Calculations on PuKCs2Br5 [Cmc21] with r2SCAN+U yield a formation energy of -2.0 eV/atom.
Calculations on CoKP3O9 [P-6c2] with hybrid DFT (HSE06) yield a theoretical least direct gap of 5.06 eV.
Calculations on SnGeTe4 [P-42c] with r2SCAN0 yield a theoretical smallest direct gap of 0.377 eV.
With HISS, we obtain for a (010) thin film of Ga2PtCa (about 10 Å thick, with Ba for the outermost Ca) a work function of 1.8 eV.
Calculations on BiAg5Ba2S6 [C2/m] with DFT (r2SCAN) yield an electron mass (along b) of 0.24 m_e and an electron mass (along a) of 2.0 m_e.
Calculations on RuRbCsF6 [P312] with DFT (r2SCAN) yield a distance to the valence top of the other spin of 0.72 eV.
With hybrid DFT (HSE06), we obtain for C12H11ClO4S [P-1] a theoretical band gap of 4.3 eV.
With DFT (r2SCAN), we obtain for InNb6Sb [Pm-3] an elastic constant (C11) of 276 GPa and an elastic constant (C44) of 31.8 GPa.
Calculations on cubic perovskite BaNbO3 [Pm-3m] (at 6 GPa) with vdW-DF3-opt2 yield a volume of 13 Å³/atom. In experiments on BaNbO3 (Pm-3m) at ambient pressure, the volume is 13.18 Å³/atom (diffraction).
With DFT (r2SCAN), we obtain for MnNb [Pm-3m] a mean energy of a set of vacancies of 1.90 eV.
Calculations on RhCu2Zn3 [Cmmm] with DFT (r2SCAN) yield a field gradient Vzz (Rh) of 4.54 ×10²¹ V/m² and a field gradient's asymmetry (Rh) of 0.08.
Calculations on interfacial aluminum impurity on silicon lattice sites, epitaxial NiSi2(111) on Si(111), type B (1.95×10¹⁴ per cm²) with hybrid DFT (HSE06) (remark: an idealized interface; the same calculation in r2SCAN failed its lab check) yield a segregation energy (from the interior of Si) of -1.73 eV, a segregation energy (from the interior of NiSi2) of 0.51 eV, a partition energy (inside NiSi2 less inside Si) of -2.24 eV and a shift of the electron barrier (doped less clean) of 0.15 eV.
With r2SCAN+rVV10, we obtain for SnTeSe4 [C2/m] an elastic constant (C11) of 31.8 GPa, an elastic constant (C12) of 12.4 GPa, an elastic constant (C13) of 15.8 GPa, an elastic constant (C22) of 97.0 GPa, an elastic constant (C23) of 28.7 GPa and an elastic constant (C33) of 79.4 GPa.
With r2SCAN+U, we obtain for VTiCa2O6 [P21/c] a magnetic moment of 0.1 μB/atom.
Calculations on holes in the valence band of CaS2O7 [P-1] with HSE06 with spin–orbit coupling (remark: The holes are so heavy that they may hop rather than move in bands, which the calculation assumes) yield a Seebeck coefficient at 600 K (doping 1e+18 per cm³) of 809 μV/K, a Seebeck coefficient at 600 K (doping 1e+19 per cm³) of 610 μV/K, a Seebeck coefficient at 600 K (doping 1e+20 per cm³) of 412 μV/K and a Seebeck coefficient at 600 K (doping 1e+21 per cm³) of 215 μV/K.
Calculations on Ti2AsSe6 [C2/m] with r2SCAN+rVV10 yield an elastic constant (C46) of 17.6 GPa.
With DFT (r2SCAN), we obtain for AlInLa [Immm] a states at the Fermi level of 0.49 per eV per atom.
Calculations on CaGa2As2 [R-3m] (at 600 K) with DFT (r2SCAN) yield a cubic forces at classical thermal displacements percent of harmonic of 27, a four phonon percent of heat carrying phonons scattering of 12 and a tunnelling percent of conductivity of 5.
With r2SCAN+rVV10, we obtain for Hg3Se2S [Cmc21] a percent change of axes for 1 percent of volume (a) of 0.33, a percent change of axes for 1 percent of volume (b) of 0.36 and a percent change of axes for 1 percent of volume (c) of 0.30.
With hybrid DFT (HSE06), we obtain for the XPS W 4f7/2 signal of WAl2O6 [P42/mnm] a binding energy from the valence band top of 33.46 eV.
With hybrid DFT (HSE06), we obtain for a neutral O vacancy defect (Vac_{O}) (site 2 of 2) in LuGe2TaO8 [I-4] (24-atom cell) a largest shift of a host atom of 0.378 Å.
With DFT (r2SCAN), we obtain for Ni2PtSe4 [P-1] a states at the Fermi level of 0.53 per eV per atom.
With hybrid DFT (HSE06), we obtain for Mo3CP2 [R32] (remark: doubtful: it includes the strain energy of another functional's geometry) a formation energy of -0.4 eV/atom.
With r2SCAN+rVV10, we obtain for PtF4(100) on a LiCoO2(0001) substrate a work of separation of 2.05 J/m², a shortest distance across of 1.82 Å and an interface dipole of 7.59 eV.